Simulation summary

compound  symmetry  case  functional  remark  result  experiment
Ca2HgN  P-3m1  -  DFT (PBEsol)  -  average volume per atom 21 Å³ per atom  -
NbMo5 intermetallic  P-3m1, No. 164  -  DFT (r2SCAN)  -  heat of formation -0.1 eV per atom  -
lithium mercury bromide Li2HgBr4  Pc, No. 7  -  DFT (PBEsol)  -  calculated band gap 2.5 eV  -
W7Ta  Pm-3  -  PET-OMAD-S (machine-learned potential)  -  bulk elastic modulus 286 GPa  -
Li4Ag2Ga  C2  -  r²SCAN+rVV10  -  D_calc 4.40 g/cm³; cohesive energy E_c 2.40 eV per atom; D(E_F) 0.31 per eV per atom  -
KBaAu4 intermetallic  P6/mmm, No. 191  -  DFT (r2SCAN)  -  D_calc 9.49 g/cm³; decomposition energy (negative if stable) 18 meV/atom; cohesive energy E_c 3.32 eV per atom; D(E_F) 0.23 per eV per atom  -
VFeO4-II  -  -  r²SCAN+U+rVV10  -  largest atomic magnetic moment 3.99 μB; magnetic polarization J 0.00 T; FM stabilisation energy against the most favourable competing order -23 meV per magnetic atom  VFeO4 (P-1): ordered moment 4.51 μB (for Fe, the largest of three sites, along the ellipse's major axis, at 2 K, by neutron diffraction)
LaPdSn  P-62m  -  anisotropic Eliashberg theory in PBEsol  -  anisotropic Eliashberg T_c 0.0 K  -
Li2Ga2PbSn intermetallic  P6_3mc, No. 186  -  DFT (PBE)  -  D_calc 5.79 g/cm³; decomposition energy (negative if stable) 46 meV/atom; cohesive energy E_c 2.61 eV per atom; D(E_F) 0.164 per eV per atom  -
KBa2NPo  P4/mmm  -  r²SCAN+rVV10  -  heat of formation -0.9 eV per atom  -
wurtzite SiC  -  biaxially strained by -0.75% in the (10-10) plane  GFN1-xTB (tight binding)  -  average volume per atom 11 Å³ per atom  unstrained SiC (P63mc): volume 10.34 Å³/atom (diffraction)
Zn2HgS2Se  Imm2, No. 44  -  DFT (PBEsol)  -  G_H 25.40 GPa; Hill-averaged Young's modulus 67.74 GPa  -
lithium iron oxide LiFe2O3  P-1, No. 2  -  hybrid DFT (HSE06)  -  calculated minimum direct energy gap 1.68 eV; D_calc 5.06 g/cm³  -
B2 GaRu  Pm-3m, No. 221  -  vdW-DF-cx  -  N(E) within ~0.2 eV of E_F 0.874 states/eV per atom; average Fermi velocity 4.897 10⁵ m/s; direction-averaged ω_p 7.527 eV; direction-averaged ρλ 5.696 10⁻¹⁶ Ω m²  -
potassium copper manganese oxide KCuMn2O6  C2/m, No. 12  element: Cu  PBEsol+U+V (U and V by linear response)  -  maximum local magnetic moment (PBEsol+U+V) 2.87 μB  -
roquesite (InCuS2)  -  -  hybrid DFT (HSE06)  -  calculated band gap 1.2 eV  band gap 1.53 eV (chalcopyrite, 300 K)
chromium vanadium oxide CrVO3  R-3, No. 148  -  r²SCAN+U+rVV10  -  D_calc 5.08 g/cm³; decomposition energy (negative if stable) -3 meV/atom  -
cubic CaRbF3  -  -  G0W0 with the Bethe-Salpeter equation (from r²SCAN)  estimated for the indirect exciton, with the direct one at 9.91 eV  calculated optical bandgap at the G0W0/BSE level 9.78 eV  band gap 10.9 eV
NaMn2Cd2P3  R3m  -  r²SCAN+rVV10  -  D_calc 4.55 g/cm³; decomposition energy (negative if stable) 70 meV/atom; cohesive energy E_c 3.06 eV per atom  -
RuPtAgAl intermetallic  F-43m, No. 216  -  DFT (PBEsol)  -  bulk elastic modulus 206 GPa  -
Sb2Se3  Pnma, No. 62  two-dimensional crystal, number of layers: 2  PET-OMAD-S+D3(BJ) (machine-learned potential)  -  cleavage energy E_cl 0.8 J m-2  -
NaBaBi intermetallic  P-62m, No. 189  -  hybrid DFT (HSE06)  -  calculated minimum direct energy gap 0.90 eV  -
Mg4Li2GeAs2  P-3m1, No. 164  -  hybrid DFT (HSE06)  -  calculated band gap 0.9 eV  -
Ruddlesden-Popper Sr2TiO4  I4/mmm  -2% biaxial strain in the (001) plane  DFT (r2SCAN)  doubtful  average electron effective mass 0.62 m₀  -
strontium manganese arsenide Sr2MnAs2  Ibam, No. 72  -  DFT (r2SCAN)  -  largest atomic magnetic moment 3.99 μB; magnetic polarization J 0.00 T; FM stabilisation energy against the most favourable competing order -216 meV per magnetic atom  -
cesium gallium oxide CsGaO2  I-42d, No. 122  -  r²SCAN+U  -  average volume per atom 18 Å³ per atom  -
LiCrS2  P-3m1  -  hybrid DFT (HSE06)  -  spin-alignment-induced bandgap narrowing in HSE06 0.25 eV; HSE06 electronic gap with all magnetic moments aligned parallel 2.20 eV  -
cuprite Cu2O  -  -  hybrid DFT (HSE06)  -  average volume per atom 13 Å³ per atom  volume 12.96 Å³/atom (diffraction)
strontium rhodium iridium boride Sr2Rh2Ir3B4  C2/m, No. 12  -  DFT (r2SCAN)  -  average volume per atom 14 Å³ per atom  -
lithium antimonide Li3Sb  Fm-3m, No. 225  +0.8% uniaxial deformation along [110]  DFT (PBEsol)  -  average electron effective mass 0.37 m₀  -
lithium nickel ruthenium oxide Li2Ni3RuO8  R-3, No. 148  pH: 7  a Pourbaix diagram (r²SCAN+U, with tabulated energies of ions and oxides)  -  aqueous decomposition free energy ΔG_pbx at 1.23 V and pH 7 0.13 eV per atom; fraction of non-O, non-H atoms dissolved or released as gas at pH 7 and 1.23 V 75 %; volume ratio of oxygen-containing solid products to the parent phase at pH 7 and 1.23 V 0.3  -
lithium chromium tin selenide LiCrSnSe4  P2/m, No. 10  -  r²SCAN+rVV10  -  largest atomic magnetic moment 2.91 μB; magnetic polarization J 0.00 T; FM stabilisation energy against the most favourable competing order -22 meV per magnetic atom  -